Computed values

formula	space group	system	functional	remark	result	experiment
ZnAg₂SiS₄	Pc	-	HSE06	-	calculated E_gap 2.93 eV	band gap = 3.28 eV (monoclinic, direct)
YAgLiCl₅	C2/c	-	r2SCAN+rVV10	-	minimum lithium–chlorine bond distance d_min 2.36 Å; minimum silver–chlorine bond distance d_min 2.56 Å; minimum yttrium–chlorine bond distance d_min 2.63 Å	-
D022 Ni₃V	-	+1.6% strain along [001], no Poisson relaxation	PBEsol	-	lowest zone-centre optic mode frequency (negative when imaginary) 204.9 cm^-1	-
ordered Al₀.₅Ga₀.₅N	P3m1	(1+1) SL	r2SCAN+D4	-	calculated E_gap 3.45 eV	-
Fm-3m Ac(110) on R-3m B(11-20), fit 2	-	-	r2SCAN+rVV10	this method failed a lab check: work of separation	W_sep 3.24 J m-2	-
Zn₃ZrHf	Cmcm	-	r²SCAN	-	orbital-resolved DOS at EF for Hf 5d (eV⁻¹ per Hf atom) 1.25; orbital-resolved DOS at EF for Zr 4d (eV⁻¹ per Zr atom) 1.48; orbital-resolved DOS at EF for Zn 3d (eV⁻¹ per Zn atom) 0.024	-
AlIn₂P₂Sb	P3m1	fixed In₂GaP₂Sb cell	HSE06	without LO-TO splitting	maximum zone-center phonon frequency (no LO-TO splitting) 358 cm^-1	-
ordered GeSe₀.₅S₀.₅	Pmc2₁	absolute temperature 600 K	r2SCAN+rVV10	-	median group speed of heat-carrying modes in the direction of best heat conduction 1.8 km s⁻¹; median lifetime of heat-carrying phonons along the direction of highest thermal conductivity 5.4 ps	-
Y₂DyRb₃Se₆	C2/m	-	r2SCAN+rVV10	-	electron band mass 0.53 m_0	-
USbSe	P4/nmm	-	r²SCAN	-	atomic volume 26.4 Å^3/atom	volume = 25.20 Å³/atom (diffraction)
ordered ZnS₀.₆Se₀.₂Te₀.₂	Imm2	-	r²SCAN	-	lowest zone-centre optic mode frequency (negative when imaginary) 50.31 cm^-1; mean κ_lat (T = 300 K) 12.20 W m⁻¹ K⁻¹; Tr(κL)/3 at 300 K with zero isotopic mass variance 12.74 W m⁻¹ K⁻¹	-
InRhHf	Cmcm	-	r²SCAN	-	density of states at the Fermi energy including spin-orbit interaction 0.30 per eV per atom	-
Cs4MnAs2Cl12	R-3m	-	r2SCAN+U+rVV10	-	formation energy relative to the convex hull 2 meV per atom; mass density 3.52 g/cc	-
TaLuS₄	C2/c	uniaxially strained by +1% along [001]	PET-MAD-S 1.6 (machine-learned potential)	without LO-TO splitting	maximum zone-center phonon frequency (no LO-TO splitting) 439 cm^-1	-
Fe₂La₂P₂N	C2/m	-	r2SCAN with spin–orbit coupling	-	MAE/V 0.97 MJ/m³; magnetic anisotropy energy (MAE) 0.37 meV per magnetic atom	-
ordered LiTa₀.₂₅Nb₀.₇₅O₃	R3	-	r²SCAN	signs depend on the cell's orientation	d33 coefficient for second-harmonic generation -21.2 pm/V; d31 coefficient for second-harmonic generation -5.60 pm/V; d22 coefficient for second-harmonic generation 0.43 pm/V; d11 coefficient for second-harmonic generation -0.22 pm/V	-